Experimental results

| compound | unit cell volume, lab-measured |
|---|---|
| Cu2HgSiTe4 (stannite, I-42m, 16 atoms per cell, 300 K) | 439.1 Å³, or 27.44 Å³ per atom |
| CdEu (CsCl type, Pm-3m, Z = 1, 298 K) | 61.68 Å³, or 30.84 Å³ per atom |
| CaNi2Si2 (I4/mmm, Z = 2, diffraction) | 153.7 Å³, or 15.37 Å³ per atom |
| UO2 (cubic, Fm-3m, Z = 4) | 163.7 Å³, or 13.64 Å³ per atom |
| Hf2Cd (MoSi2 type, I4/mmm, 6 atoms per cell) | 127 Å³, or 21.17 Å³ per atom |
| Mg (P63/mmc, 2 atoms per cell, 298 K) | 46.45 Å³, or 23.23 Å³ per atom |
| Fe3Si (D0_3, Fm-3m, 16 atoms per cell) | 179.8 Å³, or 11.24 Å³ per atom |
| Cs2Cu3SnF12 (rhombohedral high-temperature phase, R-3m, hexagonal axes, Z = 3, 200 K, hexagonal setting, TOF neutron powder diffraction) | 892.7 Å³, or 16.53 Å³ per atom |
| AgBiP2S6 (P-1, Z = 2, 293 K, diffraction) | 433.4 Å³, or 21.67 Å³ per atom |
| H8C6BrN (Pnma, Z = 4, 173 K, diffraction) | 701.2 Å³, or 10.96 Å³ per atom |
| SrNi2Ge2 (ThCr2Si2 type, I4/mmm, 10 atoms per cell, polycrystal, powder X-ray diffraction) | 179 Å³, or 17.90 Å³ per atom |
| CsReBr4 (Pbca, 48 atoms per cell, diffraction) | 1658 Å³, or 34.55 Å³ per atom |
| Rb2Ni2(SO4)3 (langbeinite, P213, 76 atoms per cell) | 979.1 Å³, or 12.88 Å³ per atom |
| Zn2P2H12O11 (P-1, 54 atoms per cell, diffraction) | 546.8 Å³, or 10.13 Å³ per atom |
| LaOsPO (P4/nmm, Z = 2) | 137.8 Å³, or 17.22 Å³ per atom |
| GeFe2O4 (spinel, Fd-3m, Z = 8, natural brunogeierite) | 594.6 Å³, or 10.62 Å³ per atom |